Calculated properties

crystal, space group, system, theory, remark, result, lab value
Rh1 Ru7 Si8, Pm-3m, point defect H(i), r²SCAN, -, interstitial hydrogen binding energy -1.72 eV; relaxation volume of one H interstitial 4.0 Å³; total magnetic moment of the cell with one extra H atom relative to the pristine cell 0.00 μB, -
Bi1 Cu1 Ni1, P4/nmm, -, r²SCAN, -, calculated SOC-corrected band gap 0.00 eV, -
sodium tetrafluoroferrate, P21/c, -, HSE06, -, maximum magnitude of the atomic-sphere moment μ(Fe) 4.06 μB; maximum magnitude of the atomic-sphere moment μ(F) 0.13 μB, -
cubic magnesium stannide, -, temperature: 300, Boltzmann equation in r2SCAN+rVV10, -, "isotropic average of the lattice thermal conductivity tensor at 300 K (Boltzmann transport, r2SCAN meta-GGA) 8.63 W m-1 K-1; minimum principal component of κ_ph(300 K) from the BTE at the r²SCAN level 8.63 W m-1 K-1; κ_L anisotropy (max/min) at 300 K from the r²SCAN phonon BTE 1.00; average frequency-normalised phonon broadening at 300 K from r2SCAN including dispersion interactions 1.1 %; Wigner coherence term as a fraction of the total lattice thermal conductivity at 300 K (r2SCAN, Boltzmann transport) 2.18 %", thermal conductivity 5.9 W/(m K) (300 K)
Li2 Pb1 Sb2 Sr1, P-3m1, -, r2SCAN shifted to the HSE06 gap with spin–orbit coupling, -, refractive index n (λ → ∞) 4.88; optical permittivity ε_opt 23.8; real refractive index (589 nm) 4.48; static electronic birefringence 0.605; 589 nm birefringence 0.190; threshold energy for direct absorption of 1 per micrometer 0.53 eV, -
Al1 Ga1 Se4 Zn1, I-4, p-type carriers, HSE06 with spin–orbit coupling, -, thermoelectric power at 600 K and a carrier density of 1e+18 cm⁻³ 651 uV/K; thermoelectric power at 600 K and a carrier density of 1e+19 cm⁻³ 454 uV/K; thermoelectric power at 600 K and a carrier density of 1e+20 cm⁻³ 263 uV/K; thermoelectric power at 600 K and a carrier density of 1e+21 cm⁻³ 114 uV/K, -
zinc cyanamide, I-42d, -, r²SCAN, -, "maximum squared thickness-shear coupling factor 3.4 %; maximum e_31,f of a clamped film 0.33 C/m²; energy-harvesting figure of merit FOM_max 1.4 GPa", -
ScHf2Fe4Ge4, Immm, -, r²SCAN, -, Sc-3d N(E_F) per eV per Sc atom 0.52; Hf-5d N(E_F) per eV per Hf atom 0.41; Fe-3d N(E_F) per eV per Fe atom 0.69; Ge-4s N(E_F) per eV per Ge atom 0.009; Ge-4p N(E_F) per eV per Ge atom 0.11, -
ordered Hg0.25Cd0.75S, P-43m, -, r²SCAN, -, temperature coefficient of the conduction band edge at 300 K (fixed lattice) -0.09 meV/K; CBM ZPR (fixed lattice) -29 meV; phonon-induced CBM shift at T = 300 K in a fixed cell -46 meV, -
Ga3 Hf2, P4/m, -, r²SCAN, -, ΔE_f -0.49 eV per atom, -
Bi1 Te5 Y5, C2/m, -, HSE06, -, calculated SOC-corrected band gap 0.00 eV, -
Ir2 Mn1(100), Cm, "Ir-terminated, with Mn beneath and, on the other side, Mn-terminated, with Ir beneath", r²SCAN, -, surface energy averaged over both terminations 2.42 J m-2; azimuthally averaged mean surface stress (tensile > 0) 2.0 N/m, -
lithium hexahydroxostannate, P21/c, p-type carriers, HSE06 with spin–orbit coupling, "The holes are so heavy that they may hop rather than move in bands, which the calculation assumes", thermoelectric power at 600 K and a carrier density of 1e+18 cm⁻³ 807 uV/K; thermoelectric power at 600 K and a carrier density of 1e+19 cm⁻³ 609 uV/K; thermoelectric power at 600 K and a carrier density of 1e+20 cm⁻³ 411 uV/K; thermoelectric power at 600 K and a carrier density of 1e+21 cm⁻³ 215 uV/K, -
Nb3 W1(0001), R-3m, slab thickness = 3.7 Å, SCAN+rVV10, -, density of states within about 0.2 eV of the Fermi energy 1.047 states/eV per atom, -
Ca1 Ga1 Mg14, Amm2, -, r²SCAN, -, free-carrier plasma frequency 4.68 eV; rms electron group velocity at E_F 6.68 ×10⁵ m/s; electrical resistivity times electron MFP 16.0 ×10⁻¹⁶ Ω m²; lowest free-carrier plasma energy 4.23 eV; ħω_p (max) 4.98 eV; ρ_0λ along the best axis 14.5 ×10⁻¹⁶ Ω m², -
Al1 C2 Ta4, Cmcm, -, r²SCAN, -, distance between the nearest tantalum and carbon atoms 2.16 Å; distance between the nearest tantalum and aluminum atoms 2.60 Å, -